Electron affinity
- Nd: 0.097 eV
- Eu: 0.12 eV
- Gd: 0.21 eV
- Tb: 0.13 eV